- tetragonal LaRhSi3 (space group I4mm, #107): r2SCAN plasma frequency 4.3 eV, Fermi-surface rms of the electron group velocity 0.58 ×10⁶ m/s, electronic density of states N(E_F) for both spin directions 0.37 per eV per atom, electron-phonon coupling parameter λ_ep 0.54, transport electron-phonon coupling constant 0.51, phonon energy at which the cumulative transport electron-phonon coupling reaches half its total 20 meV [measured: electron–phonon coupling constant 0.5 (BaNiSn3-type tetragonal, ceramic, by McMillan's formula, specific heat with McMillan inversion)]